Calculated properties

Compound	Space group	Case	experiment	Method	Remark	Result
CuI$_2$ (copper iodide)	C2/m	-	-	hybrid DFT (HSE06)	-	calculated E$_g$ 0.19 eV
LiPN2	I-42d	-	-	HSE06@PBE	-	calculated E$_g$ 5.11 eV
GeTe	Imm2	start: r²SCAN	-	derived from G0W0@r²SCAN	-	calculated absolute difference between the G0W0 band gap and 0.8 eV 0.07 eV
LiCeSn intermetallic	P6$_3$mc	-	-	DFT (r2SCAN)	-	density ρ 5.58 g/cm^3; energy relative to the most stable decomposition products -53 meV per atom; atomisation energy per atom 3.64 eV per atom; DOS(E$_F$) 0.10 per eV per atom
CdAs$_2$O$_6$	P-31m	+3% biaxial strain in the (0001) plane	-	DFT-PBEsol	-	static dielectric constant 12.6
Nb$_6$SnSb (niobium tin antimonide)	Pm-3	-	-	DFT-PBE	-	net magnetic moment μ 0.00 μ_B/atom
SrAgGe (strontium silver germanide)	P6$_3$/mmc	-	-	DFT-PBE	-	density ρ 5.62 g/cm^3; atomisation energy per atom 3.04 eV per atom; DOS(E$_F$) 0.81 per eV per atom
K$_3$NaF$_4$ (potassium sodium fluoride)	Pm-3m	-	-	DFT-PBE	doubtful: the cell and its end members may not have kept one structure	mixing energy relative to NaF and KF in the Fm-3m structure 49.38 meV per atom
Mg(BH4)2	P42nm	-	-	DFT (r2SCAN)	-	E$_{form}$ -0.22 eV per atom
CuUN$_2$ (copper uranium nitride)	R-3m	-	-	DFT (r2SCAN)	-	volume 15.4 A^3/atom
URhGa$_2$ intermetallic	Cmcm	-	-	DFT (r2SCAN)	-	E$_{form}$ -0.61 eV per atom
SbAs$_3$	R3m	-	-	DFT (LDA)	-	E$_{form}$ 0.01 eV per atom
SrZnOSe	P6$_3$mc	-	-	r²SCAN, of the electrons alone, at long wavelengths	-	index of refraction 2.190; double refraction 0.232
NaFeF4	P21/c	-	NaFeF4 (NaNbO2F2 type, P21/c): density = 3.28 g/cm³ (single crystal, measured density)	r²SCAN+U	-	density ρ 3.34 g/cm^3; energy relative to the most stable decomposition products -5 meV per atom
VCo$_2$ intermetallic	Pnma	-	-	DFT-PBEsol	-	density ρ 8.69 g/cm^3; DOS(E$_F$) 1.05 per eV per atom
GaInP$_2$ (gallium indium phosphide)	P3m1	-	GaInP2 (alloy, F-43m): highest zone-centre phonon = 372 cm⁻¹ (infrared transmission)	DFT-PBEsol	without LO-TO splitting	maximum zone-center phonon frequency (no LO-TO splitting) 352 1/cm
TlLuO$_2$ (thallium lutetium oxide)	P-3m1	-	-	HSE06+D3	-	volume 16.0 A^3/atom
BaSrNH	R3m	-	-	GLLB-SC	-	calculated E$_g$,dir − E$_g$ (GLLB-SC) 0.11 eV
KAuSb	P63/mmc	-	-	r²SCAN+rVV10	-	density ρ 6.37 g/cm^3; atomisation energy per atom 2.91 eV per atom; DOS(E$_F$) 0.555 per eV per atom
CsTlTe2	I-4m2	-	-	r²SCAN, of the electrons alone	-	double refraction 0.116; index of refraction 2.875
SrCaCu$_2$Sb$_4$ (strontium calcium copper antimonide)	P4mm	-	-	r²SCAN+rVV10	-	spectral width of the transparent region above the lowest plasmon frequency 0.00 eV; bandwidth of hyperbolic dispersion 0.28 eV; CIE 1976 a,b chroma 31; color coordinate L* 74; a* (+ red, − green) 9; yellowness (b*) 29
Na$_3$HgTl intermetallic	R3m	-	-	DFT (r2SCAN)	-	volume 25.9 A^3/atom
CaPtF$_4$ (calcium platinum fluoride)	I4/mcm	-	-	hybrid DFT (HSE06)	-	calculated E$_g$^dir 3.90 eV
FeCo$_9$Ge$_{20}$ (iron cobalt germanide)	R-3m	-	-	DFT (r2SCAN)	-	volume 14.8 A^3/atom
CeSiO4	I41/amd	-	-	hybrid DFT (HSE06)	-	calculated E$_g$^dir 3.29 eV
MgCd	Pmma	-	-	DFT-PBEsol	-	logarithmically averaged phonon energy ħω_log 11.7 meV; twice the first moment of the Eliashberg function α²F(ω) 77 meV²
tetragonal perovskite RbCaF$_3$	-	-	RbCaF3 (Pm-3m): volume = 17.56 Å³/atom (diffraction)	r²SCAN+rVV10	-	volume 17.2 A^3/atom
YCoB (yttrium cobalt boride)	P4/nmm	-	-	DFT-PBE	-	E$_{form}$ -0.50 eV per atom
AsTeI	C2/m	-	-	r²SCAN+D4	-	density ρ 5.62 g/cm^3; energy relative to the most stable decomposition products -28 meV per atom
LiNiF4	P2	-	-	r²SCAN+U	-	density ρ 3.78 g/cm^3; energy relative to the most stable decomposition products 59 meV per atom
GaAs with 50% InAs, doped with 10^20.7 cm⁻³ Be, grown at 875 °C with anion share 1	-	-	-	VASP (PBEsol with hybrid band edges)	-	decimal logarithm of the hole number density per cubic centimetre 20.11; log10 of the solid solubility limit in atoms/cm³ 19.55; dopant chemical potential relative to saturation 0.391 eV
Na$_2$RuO$_4$ (sodium ruthenium oxide)	Fd-3m	-	-	DFT (r2SCAN)	-	density ρ 3.79 g/cm^3; energy relative to the most stable decomposition products 58 meV per atom; atomisation energy per atom 4.24 eV per atom